DFT (PBE) gives ScTaN2 (P63/mmc) an incompressibility of 274 GPa. DFT (PBEsol) predicts that ordered Na0.5Li0.5NbO3 (#146) has an incompressibility of 84 GPa. DFT (PBEsol) gives HfN3Zr2 (#164) an incompressibility of 273 GPa. DFT (r2SCAN) gives O8PbZr3 (#1) an incompressibility of 141 GPa. r2SCAN+rVV10 gives H6LaTh2 (#164) an incompressibility of 88 GPa. DFT (PBE) predicts that α-Hf has an incompressibility of 108 GPa. Experimentally, Hf (P63/mmc) has a bulk modulus of 109 GPa. PET-OMat-S (machine-learned potential) predicts that Li3Cu (Pm-3m) has an incompressibility of 21 GPa. DFT (r2SCAN) gives Li4O5Te (#2) an incompressibility of 84 GPa. DFT (PBEsol) gives Ba2HN (#166) an incompressibility of 37 GPa. PET-OMAD-S (machine-learned potential) gives Rh (#225) an incompressibility of 275 GPa. In the lab, Rh (Fm-3m) shows a bulk modulus of 264 GPa (fcc, ultrasound). DFT (r2SCAN) gives Li2MgSiS4 (Pmn21) an incompressibility of 45 GPa. DFT (PBEsol) gives C2HfSi (#156) an incompressibility of 170 GPa. DFT (r2SCAN) predicts that GdOsRe (#63) has an incompressibility of 209 GPa. DFT (PBEsol) predicts that Mg3Sb2 (P-3m1) has an incompressibility of 45 GPa. In experiments on it, the bulk modulus is 38 GPa (trigonal CaAl2Si2-type, 300 K, equation of state fit to powder XRD). DFT (r2SCAN) gives Li2NaNbO4 (#11) an incompressibility of 49 GPa. DFT (PBEsol) gives Al3PAs2 (I-4m2) an incompressibility of 77 GPa. r2SCAN+rVV10 gives GePtSe (#29) an incompressibility of 140 GPa. DFT (PBE) predicts that Be5Fe (#216) (spin polarisation off) has an incompressibility of 150 GPa. DFT (r2SCAN) predicts that ZrTi4Be2N2 (I4/mmm) has an incompressibility of 163 GPa. DFT (r2SCAN) predicts that FO2Pa (#62) has an incompressibility of 166 GPa. DFT (PBEsol) predicts that Zr2CN (P4/mmm) has an incompressibility of 254 GPa. DFT (r2SCAN) gives LiN4V3 (#65) (spin polarisation off) an incompressibility of 276 GPa. DFT (LDA) predicts that rock-salt LaP (Fm-3m) has an incompressibility of 82 GPa. As measured, it has a bulk modulus of 67 GPa. DFT (r2SCAN) predicts that AsBaCdF (#129) has an incompressibility of 49 GPa.